Formula  Symmetry  Case  observed  Theory  Remark  Result
AgGa(IO3)4  P-1  -  -  r2SCAN+rVV10  -  convex hull distance ΔE_hull 0.0 meV per atom; cohesive energy E_c 3.17 eV atom⁻¹; mass density 5.73 g/cm^3; formation energy with SOC -0.588 eV atom⁻¹
Sc3Fe4Ge4  Immm  -  -  r2SCAN meta-GGA  -  formation energy per atom -0.5 eV atom⁻¹
Co2Te3O7(SeO3)  Pnma  -  -  HSE06 hybrid DFT  -  largest unsigned sphere-projected magnetic moment among cobalt sites 2.61 Bohr magnetons
ordered GaSb0.75As0.25  I-42m  -  -  r2SCAN+rVV10  -  convex hull distance ΔE_hull 15 meV per atom; cohesive energy E_c 3.20 eV atom⁻¹; mass density 5.56 g/cm^3; formation energy with SOC -0.250 eV atom⁻¹
Pt2Si on Si(001), with segregated Mg  -  -  -  r2SCAN meta-GGA  -  interfacial energy σ 0.44 J m⁻²
cubic BP  -  uniaxial strain ∥ [110]: -1%  unstrained BP (F-43m): volume = 11.68 Å³/atom (diffraction)  GFN1-xTB (tight binding)  -  volume per atom 12 A^3/atom
Bi7Cu4S12  C2/m  -  -  r2SCAN meta-GGA  -  mean Bader basin volume V_Bader of Bi 23.7 Å3; mean Bader basin volume V_Bader of Cu 14.5 Å3; mean Bader basin volume V_Bader of S 26.0 Å3
MnHfSb2O8  Cmmm  evaluated at temperature T = 600 K  -  r2SCAN+U  -  frequency ω at which the normalized cumulative κ_L of 100 nm grains reaches 50% 97 cm-1; frequency ω at which the normalized cumulative κ_L of 100 nm grains reaches 90% 293 cm-1
Li4Y3MnSe8  R-3m  -  -  r2SCAN meta-GGA  -  net magnetic moment μ 0.2 μB/atom
Y2PdGa  P21/m  V(Ga)^×, Ga-rich  -  r2SCAN meta-GGA  -  formation energy 1.7 eV
LaBiO4  C2/c  H(i), assuming phase equilibrium with the bulk decomposition products  -  r2SCAN with HSE06 band edges  further charges may be stable  defect formation energy ΔH_D,q (q = +1, E_F = E_V) -1.72 eV; defect formation energy ΔH_D,q (q = -1, E_F = E_V) 2.81 eV
Ba6Te3SeS2  C2/m  V(S), Δμ at the growth limit of lowest defect ΔH_f  -  r2SCAN+rVV10 with HSE06 band edges  further charges may be stable  defect formation energy ΔH_D,q (q = +2, E_F = E_V) -3.04 eV; defect formation energy ΔH_D,q (q = +1, E_F = E_V) -1.99 eV; defect formation energy ΔH_D,q (q = 0, E_F = E_V) 0.27 eV
Sn(SeO3)2  P21/c  Cl on O's site, site 4e at 0.08 0.06 0.74, in the growth that favours it most  -  r2SCAN with HSE06 band edges  -  defect formation energy E^f for a mid-gap Fermi level 1.83 eV
ZrC(100) (Fm-3m)/ZnS(100) (F-43m)  -  -  -  r2SCAN+rVV10  this method failed a lab check: work of separation  interfacial work of separation 1.11 J m⁻²
Na4AgF5  Immm  Mg(Na), Wyckoff 4i, x = 0, y = 0, z = 0.2, growth conditions giving the defect its lowest formation energy  -  r2SCAN with HSE06 band edges  further charges may be stable  defect formation energy ΔH_D,q (q = +1, E_F = E_V) 0.09 eV
Cu3MoO6  Pa-3  temperature: 300  -  r2SCAN+U  without scattering by spins  largest eigenvalue of κ_lat (r2SCAN+U, phonon BTE, T = 300 K) 1.63 W/(m K); average κ_L at room temperature without isotope scattering (r2SCAN+U, phonon BTE) 1.64 W/(m K); lattice thermal conductivity along the a axis at room temperature from the Boltzmann transport equation with r2SCAN+U 1.63 W/(m K); b-axis lattice thermal conductivity κ_l at room temperature from Boltzmann transport theory at the r²SCAN+U level 1.63 W/(m K); lattice thermal conductivity along the c axis at room temperature (BTE, r2SCAN+U) 1.63 W/(m K)